| Compound | Case | measured | Method | Volume [Å3/atom] |
|---|---|---|---|---|
| hexagonal MgB2 | uniaxial strain ∥ [11-20]: -0.5% | unstrained MgB2 (P6/mmm): volume = 9.68 Å³/atom (diffraction) | DFT-PBE | 9.6 |